Computed values

## C₁₄H₃₄B₁₈CoOS₄ (P1, No. 1)
r²SCAN+rVV10 results
spontaneous magnetization: 0.017 T

## AlGaTe₃ (Cc, No. 9)
LMBJ results
conduction-band effective mass: 0.48 m₀

## MgSb2O6 (P-31m)
r²SCAN+rVV10 results
calculated lowest direct bandgap: 3.15 eV
experimental value: MgSb2O6 (P42/mnm): optical gap 4.3 eV (powder, optical)

## 1T-palladium disulfide (P3̄m1, No. 164)
r²SCAN+rVV10 results
EFG Vzz (S): -0.71 ×10²¹ V/m²
quadrupole asymmetry parameter for sulfur: 0.00
magnitude of CQ(S): 1.19 MHz
position of the highest-frequency peak in the sulfur NQR spectrum: 0.597 MHz

## Ni₂CuIn₂ (P3̄m1, No. 164)
HSE06 results
remark: doubtful: it includes the strain energy of another functional's geometry
ΔHf: -0.1 eV atom⁻¹

## YbMg₂Sb₂ (P3̄m1, No. 164)
r²SCAN+rVV10 results
real part of the dielectric function at 633 nm: 11
dielectric loss factor ε″ at 633 nm wavelength: 3.1

## CdTiO₃ (cadmium titanate) (Pmc2₁, No. 26)
r2SCAN results
E(VB) − E(VB−1): 0.02 eV

## La3AsSe3 (R3c), neutral Se vacancy, Se-rich
r²SCAN+rVV10 results
formation enthalpy: 4.4 eV